DFT results

Li4Sm3TbTe8 [R-3m]
functional: hybrid DFT (HSE06)
remark: 4f levels left out
theoretical band gap: 1.39 eV

TaW2Ti [Imm2]
functional: DFT (LDA)
theoretical band gap: 0.00 eV

BiGa2RuO8 [Cmmm]
functional: hybrid DFT (HSE06)
theoretical band gap: 1.44 eV

Ba2Y2LiAg3 [I4mm], -0.5% uniaxial strain along [001]
functional: DFT (PBEsol)
theoretical band gap: 0.00 eV

RhNbO4, thin (001)-oriented layer, about 13 Å thick (on the ordered crystal's own axes), with S for the outermost O
functional: DFT (r2SCAN)
theoretical band gap: 0.31 eV

HgCl [I4/mmm], on the r2SCAN+rVV10 structure
functional: mBJ
theoretical band gap: 3.04 eV
measured: band gap = 3.5 eV

Cs2LiVSe4 [Fddd]
functional: hybrid DFT (HSE06)
theoretical band gap: 2.03 eV

K8MnGa4Al3O16(OH)4 [P1]
functional: hybrid DFT (HSE06)
theoretical band gap: 1.99 eV

ScCu4Au [F-43m]
functional: PBEsol+SOC
theoretical band gap: 0.00 eV

Co3NiAl2 [Cm], +0.8% biaxial strain in the (100) plane
functional: hybrid DFT (HSE06)
theoretical band gap: 0.00 eV

B3N2P [I-4m2]
functional: DD-r2SCANH
theoretical band gap: 2.44 eV

La2Rh2Sn3 [C2/m]
functional: hybrid DFT (HSE06)
theoretical band gap: 0.00 eV

Os2B3(10-10) surface [P63/mmc], 10.1 Å film
functional: hybrid DFT (HSE06)
theoretical band gap: 0.00 eV

Sr2Nb2O7 [P41212]
functional: hybrid DFT (HSE06)
theoretical band gap: 2.32 eV
measured: Sr2Nb2O7 (phase not stated): band gap = 3.9 eV (indirect, with tail to 3.4 eV, photoelectrolysis quantum efficiency)

Nb4Ir5Zn [P4/mmm]
functional: hybrid DFT (HSE06)
theoretical band gap: 0.00 eV

C6N6O3 [P21], at 4 GPa
functional: HSE06+D3
remark: doubtful: it relaxed to a cell whose proportions differ from the given one's by over 8%
theoretical band gap: 3.62 eV

LiMgGa [P4/nmm]
functional: DFT (r2SCAN)
theoretical band gap: 0.00 eV

InGa2N2Sb [P3m1]
functional: MS-B86bl
theoretical band gap: 0.00 eV

Ba4InSbO8 [Cmmm]
functional: hybrid DFT (HSE06)
theoretical band gap: 4.22 eV

hexagonal magnesium boron nitride
functional: DD-RSH-CAM
theoretical band gap: 3.54 eV

Ti2AuAl [P4/mmm]
functional: DFT (r2SCAN)
theoretical band gap: 0.00 eV

barium manganese arsenide [I4/mmm]
functional: DFT (r2SCAN)
theoretical band gap: 0.59 eV
measured: band gap = 0.86 eV (single crystal, infrared transmission)

Rb2AcPuS4 [P2/m]
functional: hybrid DFT (HSE06)
theoretical band gap: 2.43 eV

Cu23ZnThAs7S32 [Cm]
functional: r2SCANh
theoretical band gap: 0.84 eV